Simulation summary

r²SCAN with HSE06's shift gives GeSe glass (atomic ratio Ge:Se = 9:91) (remark: a learned potential made the glass; this method failed a lab check: Tauc gap, between like materials) a calculated Tauc gap of 1.56 eV.
r²SCAN+rVV10 gives single-layer WSSe (Se side down)/Pd(110) a unrelaxed work of separation of 1.39 J/m², a spacing of 2.31 Å and a work function of the contact of 4.82 eV.
r2SCAN gives GeN4Zn2Zr in Pc a density of 5.83 g/cm³, an energy above competing phases of 56 meV/atom and a cohesive energy of 4.63 eV/atom.
r2SCAN predicts that Zr3PtC in Imma has a permittivity at 633 nm (ε1) of 3.3 and a permittivity at 633 nm (ε2) of 16.
r²SCAN with HSE06 band edges predicts that a missing nitrogen atom in ordered In0.5Ga0.5N in I-42d (remark: further charges may be stable) has an emission width at 300 K (electron capture at charge +2) of 0.41 eV.
r²SCAN shifted to the HSE06 gap gives AlO6Ta2 in P42/mnm a refractive index at 589 nm (across c) of 1.96 and a refractive index at 589 nm (along c) of 1.82.
r²SCAN with spin–orbit coupling gives AgF6GaMg in P-31c a r2SCAN gap with the coupling of 2.89 eV.
r2SCAN predicts that BiRh4Sc3 in R-3m has a field gradient Vzz (Bi) of -6.60 ×10²¹ V/m², a field gradient's asymmetry (Bi) of 0.00, a quadrupole coupling size (Bi) of 67.4 MHz and a highest NQR line (Bi) of 11.2 MHz.
r2SCAN predicts that Ba2CuPPd6 in R-3m has an interband ε2 (0.5 eV) of 46, an interband ε2 (0.75 eV) of 30, an interband ε2 (1 eV) of 33, an interband ε2 (1.25 eV) of 34, an interband ε2 (1.5 eV) of 24 and an interband ε2 (2 eV) of 12.
r2SCAN gives DyAl3(BO3)4 in R32 (at 600 K) a cubic forces at classical thermal displacements percent of harmonic of 16, a four phonon percent of heat carrying phonons scattering of 11 and a tunnelling percent of conductivity of 21.
HSE06 predicts that substitutional thallium on the silicon site in SiN1.333 glass (remark: this method failed its lab check in oxides; a learned potential made the glass) has a standard deviation over sites of the transition level above valence band (-1/-2) of 0.55 eV, a standard deviation over sites of the transition level above valence band (-2/-3) of 1.01 eV and a standard deviation over sites of the transition level above valence band (-1/-3) of 0.71 eV.
rVV10 predicts that a nanosheet of SnTe2Zn in P63mc (1L) has a cleavage energy of 0.35 J/m².
r²SCAN+U predicts that Cs4LiNp3O12 in I4/mmm has an electrons per atom (filled shells, O 2p) of 4.6 and a band centre from the valence band top (filled shells, O 2p) of -1.98 eV.
HSE06 predicts that AuNi2Pt3 in P4/mmm (remark: doubtful) has a lowest optical phonon at the zone centre (negative if imaginary) of -303.1 cm⁻¹.
r2SCAN gives Ga3MnV12 in Pmmm a nearest neighbours (V–V) of 2.27 Å, a nearest neighbours (V–Mn) of 2.60 Å and a nearest neighbours (V–Ga) of 2.65 Å.
HSE06 predicts that BaBe(PO4)F in Cc has a calculated least direct gap of 8.34 eV and a calculated band gap with spin-orbit coupling of 8.11 eV.
r²SCAN+rVV10 predicts that cubic ThN(100) on a fcc Cu(100) substrate has a work of separation of 2.42 J/m², a shortest distance across of 3.20 Å and a contact potential of -2.07 eV.
r2SCAN gives F8GdLi2Y in I-4 a volume of 12.1 Å³ per atom.
HSE06 with spin–orbit coupling predicts that CuGaHg2S4 in I-4 has a undoped conductivity over relaxation time (600 K) of 0.00044 ×10¹⁸ per Ω m s and a undoped conductivity over relaxation time (900 K) of 0.019 ×10¹⁸ per Ω m s.
r²SCAN, at 300 K with vibrations predicts that BaCr2O4 in Pmmn has a volume at 300 K with vibrations by r2SCAN of 13.54 Å³ per atom. In the lab, BaCr2O4 (Pmmn) shows a volume of 13.37 Å³/atom (diffraction).
r²SCAN+rVV10 predicts that the (101) As2Se3 surface in Pnma (top layer Se, then Se, from the bulk band edges) has a surface ionization energy of 5.71 eV.
r2SCAN predicts that AsBi2SbSc4 in P2/m has an energy of formation of -1.09 eV per atom.
r²SCAN+rVV10 predicts that B2BaSe4 in Cc has a rms displacement at 298 K (Se, a) of 0.122 Å, a rms displacement at 298 K (Se, b) of 0.130 Å and a rms displacement at 298 K (Se, c) of 0.111 Å.
r²SCAN+rVV10 predicts that O4TiZn2 in P4322 has a net moment of 0.00 μB per atom.
PET-MAD-S 1.6 (machine-learned potential) predicts that ScBi3Se2Te4 in Imm2 has an energy of formation of -0.37 eV per atom.
r²SCAN+U+rVV10 predicts that Br2ITi in Amm2 has an energy above hull of 25 meV/atom, a density of 4.32 g/cm³ and a formation energy with spin-orbit coupling of -1.234 eV/atom.
r2SCAN predicts that AuCu3Zr4 in Pmm2 has a volume of 18.2 Å³ per atom.
r²SCAN+rVV10 with HSE06 band edges gives substitutional magnesium on the yttrium site in AgBaTe3Y in Cmcm (optimal growth conditions for forming the defect) a formation energy with Fermi level in mid gap of 0.12 eV.
r²SCAN+rVV10 gives C6H14Mn2N2O10P2 in P21/c a mean spins with what they induce (Mn) of 5 μB.
r2SCAN gives AuCrS4 in P2/m an energy above hull of 53 meV/atom, a cohesive energy of 3.57 eV/atom, a density of 5.35 g/cm³ and a formation energy with spin-orbit coupling of -0.460 eV/atom.
r²SCAN+rVV10 gives RbCl4F in C2/c a hole mass (at 12° from the normal to the bc plane) of 2.4 m_e and a hole mass (across that direction) of 11 m_e.
r²SCAN with spin–orbit coupling gives Bi3Sr2 in Pnna (remark: The undoped crystal's own electrons and holes change the coefficient by 10 μV/K or more up to 10²¹ per cm³ at 300 K, up to 10²¹ at 600 K and up to 10²¹ at 900 K, and the second set's often at heavier doping and lower temperature too. Those values, of which some even have their sign reversed, hang on the overlap, and on giving electrons and holes the same relaxation time. r2SCAN can close a real gap. HSE06 gives these bands no gap) a undoped conductivity over relaxation time (c, 300 K) of 160 ×10¹⁸ per Ω m s, a undoped conductivity over relaxation time (c, 600 K) of 160 ×10¹⁸ per Ω m s and a undoped conductivity over relaxation time (c, 900 K) of 160 ×10¹⁸ per Ω m s.